{"formula": "PtGeSi", "sg": "P21/c", "xc": "r2SCAN", "remark": "metallic, and in good metals electrons carry most of the heat", "Pugh's ductility index (B/G)": 3.88, "longitudinal speed of sound [km/s]": 4.39, "v_t [km/s]": 1.92, "Debye velocity [km/s]": 2.17, "T_D [K]": 248, "minimum lattice thermal conductivity [W/(m·K)]": 0.68}
{"formula": "C22H16N2O", "sg": "P1", "xc": "r²SCAN+rVV10", "C–H nearest-neighbor distance [angstrom]": 1.08, "C–O nearest-neighbor distance [angstrom]": 1.22, "shortest C–C bond length [angstrom]": 1.33, "C–N nearest-neighbor distance [angstrom]": 1.39}
{"formula": "CsRbH4N2", "sg": "Pm", "xc": "HSE06", "calculated minimum direct band gap [eV]": 3.378}
{"formula": "Fr2RbBiH2F4", "sg": "I4/mmm, tetragonal", "xc": "N12", "remark": "doubtful: the cell and its end members may not have kept one structure", "mixing energy relative to Fr2RbBiF6 and Fr2RbBiH6 in the Fm-3m structure [meV/atom]": 30.29}
{"formula": "LaCu3Fe4O12", "sg": "Im-3", "xc": "r²SCAN+U", "B_0 [GPa]": 206, "experiment": "bulk modulus = 133 GPa (volume against hydrostatic pressure)"}
{"formula": "VFePt6", "sg": "P4/mmm, tetragonal", "xc": "r2SCAN", "EFG V_zz (V) [×10²¹ V/m²]": -2.19, "vanadium electric field gradient (EFG) asymmetry parameter": 0.00, "absolute value of the nuclear quadrupole coupling constant of vanadium [MHz]": 2.75, "maximum vanadium nuclear quadrupole resonance (NQR) frequency [MHz]": 0.590, "EFG V_zz (Fe) [×10²¹ V/m²]": 2.58, "iron electric field gradient (EFG) asymmetry parameter": 0.00}
{"formula": "CaAg6Ge2", "sg": "P4/mmm, tetragonal", "xc": "r2SCAN", "PDOS(E_F) of calcium 3d orbitals per eV per atom of Ca": 0.27, "PDOS(E_F) of silver 4d orbitals per eV per atom of Ag": 0.053, "PDOS(E_F) of germanium 4s orbitals per eV per atom of Ge": 0.084, "PDOS(E_F) of germanium 4p orbitals per eV per atom of Ge": 0.40}
{"formula": "La3Cu4", "sg": "Cmcm, orthorhombic", "xc": "r2SCAN", "rigidity modulus [GPa]": 12.4, "Young's modulus [GPa]": 34.8, "Poisson ratio (ν)": 0.41, "mass density [g/cm3]": 7.25, "hydrostatic bulk modulus [GPa]": 61.5, "Ranganathan–Ostoja-Starzewski anisotropy index": 1.0}